Simulation summary

When monoclinic Ba$_{4}$ScU$_{3}$O$_{12}$ (space group C2/m) is calculated with r2SCAN+U shifted to the HSE06 gap, the static refractive index n(0) is 2.11, the clamped-ion dielectric permittivity ε(∞) is 4.44, the refractive index at a wavelength of 589 nm is 2.40, the static electronic birefringence is 0.047 and the absorption threshold for vertical transitions at α = 1 μm⁻¹ is 2.02 eV. When C24H18Cu2I2N4O3 (space group C2) is calculated with r2SCAN+rVV10, the absolute value of eQV_zz/h at the iodine nucleus is 437 MHz and the position of the highest-frequency peak in the iodine NQR spectrum is 122 MHz. When tetragonal TaW$_{5}$Rh$_{2}$ (space group P$\bar{4}$m2) is calculated with rVV10, the DOS within ~0.2 eV of E$_{F}$ is 1.163 states/eV per atom. We ran DFT-r2SCAN on substitutional Bi on the Si site at the MoSi$_{2}$(110)/Si(111) interface (1.95·10¹⁴ at./cm²) (remark: a lone dopant may differ; an idealized interface; this method failed its lab check) and found that its Δφ$_{Bn}$, doped minus clean interface is -0.12 eV. We ran DFT-r2SCAN on AgMg2WO6 (space group P21/c) and found that its stiffness matrix element C$_{44}$ is 70.6 GPa, its stiffness matrix element C$_{55}$ is 68.9 GPa, its stiffness matrix element C$_{66}$ is 68.3 GPa, its stiffness matrix element C$_{15}$ is -10.5 GPa, its stiffness matrix element C$_{25}$ is -12.0 GPa and its stiffness matrix element C$_{35}$ is 3.5 GPa. We ran DFT-r2SCAN on orthorhombic Hf$_{4}$Zr$_{3}$In (space group Immm) and found that its main component V$_{zz}$ of the EFG tensor at In is 4.83 ×10²¹ V/m², its η$_{Q}$(In) is 0.30, its absolute value of eQV_zz/h at the indium nucleus is 90.1 MHz and its position of the highest-frequency peak in the indium NQR spectrum is 14.9 MHz. When MgZn2SSe2 (space group Cm) is calculated with PET-MAD-S 1.6 (machine-learned potential), the lowest zone-center optical phonon frequency (negative if imaginary) is 74.39 cm^-1, the average lattice thermal conductivity at 300 K is 13.02 W m⁻¹ K⁻¹ and the mean phonon thermal conductivity κ$_{ph}$ at 300 K, excluding phonon-isotope scattering is 13.68 W m⁻¹ K⁻¹. When tetragonal ScRhP (space group P4/nmm) is calculated with the RPA on formation and cohesion (on r2SCAN's orbitals), the RPA atomization energy per atom is 5.46 eV per atom and the RPA formation energy is -1.15 eV per atom. We ran DFT-PBEsol on L12 Mn$_{3}$Pt (space group Pm$\bar{3}$m) (uniaxial strain ∥ [110]: -1.2%) (remark: doubtful) and found that its DOS within ~0.2 eV of E$_{F}$ is 0.614 states/eV per atom, its mean Fermi speed is 3.795 10⁵ m/s, its near-E$_{F}$ spin polarization is -12.40 %, its largest single-site spin moment (m$_{max}$) is 2.599 μ_B, its E$_{strained}$ − E$_{unstrained}$ is -123.9 meV per atom and its uniaxial stress (tension positive) is -12.98 GPa. When unstrained Mn3Pt (Pm-3m) is measured, the ordered moment is 3 μB (for Mn, 77 K, neutron powder diffraction). We ran DFT-HSE06 on tetragonal SrNdCrO$_{4}$ (space group I4mm) and found that its E$_{form}$ is -2.95 eV per atom. We ran MS-B86bl on orthorhombic SrIrZn (space group Imma) (remark: doubtful: it includes the strain energy of another functional's geometry) and found that its E$_{form}$ is -0.13 eV per atom. We ran r2SCAN+rVV10 on triclinic C$_{12}$H$_{10}$Cd$_{2}$N$_{16}$ (space group P$\bar{1}$) and found that its stiffness matrix element C$_{45}$ is 1.5 GPa, its stiffness matrix element C$_{46}$ is -0.1 GPa and its stiffness matrix element C$_{56}$ is -0.5 GPa. We ran DFT-PBEsol on trigonal Ba$_{3}$Se$_{2}$Te (space group P$\bar{3}$m1) and found that its E$_{form}$ is -1.95 eV per atom. We ran rev-vdW-DF2 on trigonal SbSeBr (antimony selenide bromide) (space group P3m1) (P3m1 chemical order, 38% hetero-pairs) and found that its cell volume per atom is 30.0 Å³/atom. When hexagonal V$_{2}$WC$_{3}$ (10$\bar{1}$0) (space group P6$_{3}$/mmc) is calculated with DFT-r2SCAN, the WF is 4.59 eV. When a vanadium dopant on a zinc site in defect spinel Zn$_{2}$Ti$_{3}$O$_{8}$ is calculated with DFT-HSE06 (remark: further charges may be stable), the (+3/+2) CTL above the VBM is 2.43 eV, the (+3/+2) CTL below the CBM is 1.99 eV, the (+2/+1) CTL above the VBM is 2.53 eV and the (+2/+1) CTL below the CBM is 1.89 eV. When orthorhombic ZnCrN$_{2}$ (space group Pna2$_{1}$) is calculated with DFT-r2SCAN, the volume scaling exponent of the magnetic moment is 0.49 and the bulk modulus −V(∂P/∂V) is 182 GPa. When orthorhombic Al$_{4}$HfTiO$_{10}$ (space group Amm2) is calculated with MACE-MPA-0 (machine-learned potential), the cell volume per atom is 10.9 Å³/atom. When Fm-3m Au(111) on R-3 ZnPdF6(0001) is calculated with r2SCAN+rVV10 (remark: this method failed a lab check: work of separation), the W$_{sep}$ is 0.771 J/m2. When CaY4ON4 (space group I4/m) is calculated with DFT-r2SCAN, the volumetric mass density is 5.33 g/cm3 and the cohesive energy E$_{c}$ is 6.23 eV per atom. We ran MACE-MPA-0 (machine-learned potential) on trigonal Ga$_{4}$N$_{2}$AsSb (space group P3m1) and found that its cell volume per atom is 18.2 Å³/atom. We ran PET-OMat-S (machine-learned potential) on hexagonal Co$_{3}$Si (space group P6$_{3}$/mmc) and found that its cell volume per atom is 10.6 Å³/atom. When a lead dopant on an indium site in monoclinic InSbF$_{6}$ (space group C2/m) (1 in every 4 substituted) is calculated with DFT (LDA) (remark: doubtful: it includes the strain energy of another functional's geometry), the energy of substitution is 2.33 eV. When monoclinic ScIn$_{3}$S$_{6}$ (space group C2/m) is calculated with r2SCAN+rVV10, the volumetric mass density is 4.37 g/cm3, the ΔE vs. competing phases is 42 meV per atom and the cohesive energy E$_{c}$ is 4.15 eV per atom. When calcite-type nickel(II) carbonate is calculated with RPBE, the E$_{form}$ is -0.98 eV per atom. In the lab, it shows a formation enthalpy of -689.1 kJ/mol (single crystal, 298 K). We ran r2SCAN+rVV10 with HSE06 band edges on CuAu(101) on SnO2(101) (rutile structure) and found that its Φ$_{Bn}$ is 0.03 eV. We ran DFT-r2SCAN on Al2TiO5 (space group Cmc21) and found that its spontaneous electric polarisation (P$_{s}$) is 42.2 μC cm⁻², its upper-bound estimate of the polarization reversal barrier E$_{b}$ is 83.7 meV per atom, its upper bound on the polar well depth is 83.7 meV per atom, its upper limit of the intrinsic coercive field is 50.4 MV/cm and its total-energy difference E(nonpolar reference) − E(polar) is 83.7 meV per atom. We ran DFT-r2SCAN on tetragonal Ir$_{3}$Pt (space group P4/mmm) and found that its average Ir Bader charge is 0.04 e and its average Pt Bader charge is -0.13 e. When monoclinic Li$_{4}$Mn$_{3}$SnO$_{8}$ (space group C2/m) is calculated with DFT-HSE06, the maximum absolute local magnetic moment on Mn (atomic-sphere integration) is 4.21 μ_B and the maximum absolute local magnetic moment on O (atomic-sphere integration) is 0.12 μ_B. When monoclinic CaMg$_{2}$F$_{6}$ (space group C2/m) is calculated with DFT-r2SCAN, the linear pressure coefficient of E$_{g}$ is 61.3 meV/GPa, the calculated dE_g/d ln V is -4.38 eV, the calculated a$_{V}$ (lowest direct gap) is -4.10 eV and the bulk modulus −V(∂P/∂V) is 71.5 GPa. When tetragonal Al$_{2}$BiP (110) (space group I$\bar{4}$2d) is calculated with r2SCAN+rVV10, the surface ionisation energy is 5.13 eV. We ran r2SCAN+rVV10 on orthorhombic CdSnSbAs (space group I2$_{1}$2$_{1}$2$_{1}$) (calculated at 600 K) and found that its a-axis lattice thermal conductivity of a single 100 nm grain is 1.2 W m⁻¹ K⁻¹, its κ$_{L}$ ∥ b (within one 100 nm grain) is 1.3 W m⁻¹ K⁻¹ and its single-grain lattice thermal conductivity κ$_{l}$ (c axis, 100 nm grain) is 1.1 W m⁻¹ K⁻¹.